First-principles data

## β-antimony tetroxide [No. 15]
DFT-r2SCAN results
electron mass (normal to the ab plane): 0.49 m_e
electron mass (along b): 0.72 m_e
electron mass (along a): 4.1 m_e

## Sr3Fe3N5 [P-1]
DFT-r2SCAN results
gap slope with pressure: -10.4 meV/GPa
computed gap slope with log volume: 1.05 eV
computed least direct gap slope with log volume: 0.81 eV
log moment slope with log volume: 0.55
hydrostatic bulk modulus: 100 GPa

## BaTb2S4 [Pnma]
r²SCAN+rVV10 shifted to the HSE06 gap results
remark: 4f levels left out
computed onset above band gap: 0.77 eV
onset of direct absorption at 10 per μm: 3.97 eV
direct absorption at 589 nm: 0.00 per μm
efficiency of an ideal solar cell 0.5 μm thick by direct absorption: 2.5 %

## monoclinic HfSn$_4$S$_9$Se [No. 8], freestanding sheet, number of layers: 1
r²SCAN+D3(BJ)-ATM results
cleavage energy: 0.23 J/m²

## tetragonal Na$_3$CoO$_2$ [No. 136], lithium at the sodium position (Li$_{Na}$) (11-fold site), substitution level 1/24
WC results
net spin moment of the cell: 16 μB
largest spin moment on one atom: 1.686 μB

## α-cadmium sulfate
r²SCAN+D3 results
volume: 12.1 Å³ per atom
experimental value: volume 12.12 Å³/atom (diffraction)

## MgTiPd2Cu2Al2 [P-4m2]
DFT-r2SCAN results
states at the Fermi level per eV per atom of its element (Ti 3d): 1.27
states at the Fermi level per eV per atom of its element (Pd 4d): 0.18
states at the Fermi level per eV per atom of its element (Cu 3d): 0.12
states at the Fermi level per eV per atom of its element (Al 3p): 0.38

## triclinic C$_8$H$_{14}$N$_4$O [No. 2]
r²SCAN+rVV10 results
bulk modulus: 12 GPa

## monoclinic Sr$_2$SnSiO$_6$ [No. 4]
DFT-r2SCAN results
energy of formation: -2.73 eV per atom

## tetragonal ZrPtIn$_5$ [No. 123]
DFT-r2SCAN results
unscreened plasma energy of free electrons: 4.98 eV
least unscreened plasma energy over polarisations: 3.63 eV
lowest plasmon: 12.25 eV
sunlight absorbed by an opaque piece: 38 %
daylight through a 10 nm film: 18 %
width of hyperbolic range: 0.00 eV

## tetragonal Y$_5$Mg$_4$Al$_4$ [No. 87]
DFT-r2SCAN results
states at the Fermi level per eV per atom of its element (Y 4d): 0.96
states at the Fermi level per eV per atom of its element (Al 3p): 0.44

## tetragonal NbIr$_2$Pt [No. 123]
DFT-r2SCAN results
remark: metallic, and in good metals electrons carry most of the heat
bulk over shear modulus: 1.81
longitudinal sound speed: 5.45 km/s
transverse sound speed: 3.08 km/s
mean sound speed: 3.42 km/s
Debye temperature: 413 K
minimum lattice thermal conductivity: 1.1 W/(m K)

## hexagonal LaCuSb [No. 194]
DFT-r2SCAN results
volume: 24.9 Å³ per atom

## cubic CuAl [No. 221], (001) plane strained biaxially by +2.4%
PET-OMat-S (machine-learned potential) results
remark: without LO-TO splitting
top optical phonon: 246 cm⁻¹

## cubic Mg$_8$Ir$_4$B [No. 227]
DFT-r2SCAN results
mean Bader charge (Mg): 1.54 e
mean Bader charge (Ir): -3.14 e
mean Bader charge (B): 0.25 e

## Zr2TiS3Se3 [R3]
r²SCAN0 results
computed band gap: 1.90 eV

## monoclinic Pa$_2$SnS$_6$ [No. 15], 119Sn Mössbauer effect
r²SCAN+rVV10 results
isomer shift against CaSnO3 or SnO2 (Sn): 3.86 mm/s
quadrupole splitting (Sn): -0.36 mm/s
field gradient Vzz (Sn): 4.31 ×10²¹ V/m²
field gradient's asymmetry (Sn): 0.02

## monoclinic Ag$_3$TiF$_9$ [No. 9]
DFT-r2SCAN results
energy of formation: -2.18 eV per atom

## trigonal Tl$_3$Mg$_2$VF$_9$ [No. 164]
r²SCAN+U results
sizes of spin moments (with spin-orbit coupling, V): 2.30 μB
net spin moment (with spin-orbit coupling): 3.00 μB per formula unit

## monoclinic HfZrAs$_2$S$_2$ [No. 5], neutral hydrogen interstitial (H$_{i}$), supercell of 30 atoms
optB88-vdW results
density of states within about 0.4 eV of the Fermi level: 0.136 states/eV per atom

## L12 Cu$_3$Ag
DFT-r2SCAN results
interband ε2 (0.5 eV): 19
interband ε2 (0.75 eV): 5.2
interband ε2 (1 eV): 1.9
interband ε2 (1.25 eV): 0.81
interband ε2 (1.5 eV): 0.41
interband ε2 (2 eV): 5.4

## Ni2Si [P-62m], (10-10) surface, 11.1 Å film
DFT-r2SCAN results
work function: 4.99 eV
experimental value: Ni2Si (Pnma): work function 4.94 eV

## tetragonal YZr$_4$Rh$_5$ [No. 123]
DFT-r2SCAN results
width of hyperbolic range: 0.00 eV
mean interband ε2 from 800 to 2500 nm: 35

## Pt5Cu2Ge [Pbam]
DFT-r2SCAN results
unscreened plasma energy of free electrons: 3.95 eV
least unscreened plasma energy over polarisations: 3.59 eV
plasmonic quality −ε1/ε2 at 633 nm: 0.40
sunlight absorbed by an opaque piece: 34 %
daylight through a 10 nm film: 24 %
width of hyperbolic range: 0.00 eV